First-principles data

Calculations on MgNiO2 (P4/nmm) (temperature: 300) with Boltzmann equation in PET-OMat, on a structure that the potential relaxed and DFT didn't yield a MLIP-BTE ⟨κ_lat⟩ at 300 K of 25.57 W/m-K, a κL along the highest-κL direction (BTE, MLIP, 300 K) of 27.03 W/m-K, a κL along the lowest-κ direction at 300 K (MLIP, BTE) of 22.65 W/m-K, a lattice thermal conductivity anisotropy ratio κ_max/κ_min at 300 K (BTE, machine-learned potential) of 1.19, an isotropic average of κl at 300 K in the absence of isotopic disorder (MLFF-based Boltzmann transport calculation) of 26.45 W/m-K and an average phonon linewidth as a percentage of frequency at 300 K from a BTE calculation with a machine learning potential (MLP) of 1.40 %.
With Boltzmann equation in PET-MAD, on a structure that the potential relaxed and DFT didn't, we obtain for KGaAl2SnP4 (P3m1) (temperature: 300) a MLIP-BTE ⟨κ_lat⟩ at 300 K of 9.31 W/m-K, a κL along the highest-κL direction (BTE, MLIP, 300 K) of 12.61 W/m-K, a κL along the lowest-κ direction at 300 K (MLIP, BTE) of 2.71 W/m-K, a lattice thermal conductivity anisotropy ratio κ_max/κ_min at 300 K (BTE, machine-learned potential) of 4.66, an isotropic average of κl at 300 K in the absence of isotopic disorder (MLFF-based Boltzmann transport calculation) of 9.67 W/m-K and an average phonon linewidth as a percentage of frequency at 300 K from a BTE calculation with a machine learning potential (MLP) of 0.68 %.
With Boltzmann equation in PET-OMAD, on a structure that the potential relaxed and DFT didn't, we obtain for Al2SiO5 (Pnnm) (temperature: 300) a MLIP-BTE ⟨κ_lat⟩ at 300 K of 10.78 W/m-K, a κL along the highest-κL direction (BTE, MLIP, 300 K) of 12.96 W/m-K, a κL along the lowest-κ direction at 300 K (MLIP, BTE) of 7.60 W/m-K, a lattice thermal conductivity anisotropy ratio κ_max/κ_min at 300 K (BTE, machine-learned potential) of 1.71, an isotropic average of κl at 300 K in the absence of isotopic disorder (MLFF-based Boltzmann transport calculation) of 10.80 W/m-K and an average phonon linewidth as a percentage of frequency at 300 K from a BTE calculation with a machine learning potential (MLP) of 1.55 %. As measured, it has a thermal conductivity of 7.57 W/(m K) (andalusite, 298 K, natural).
Calculations on Zn4B6O13 (I-43m) (temperature: 300, grain: 20) with Boltzmann equation in PET-MAD, on a structure that the potential relaxed and DFT didn't yield a MLIP-BTE ⟨κ_lat⟩ at 300 K of 27.36 W/m-K, a κL along the highest-κL direction (BTE, MLIP, 300 K) of 27.36 W/m-K, a κL along the lowest-κ direction at 300 K (MLIP, BTE) of 27.36 W/m-K, a lattice thermal conductivity anisotropy ratio κ_max/κ_min at 300 K (BTE, machine-learned potential) of 1.00, an isotropic average of κl at 300 K in the absence of isotopic disorder (MLFF-based Boltzmann transport calculation) of 28.40 W/m-K and an average phonon linewidth as a percentage of frequency at 300 K from a BTE calculation with a machine learning potential (MLP) of 0.89 %. Experiment gives it a thermal conductivity of 30 W/(m K) (298 K).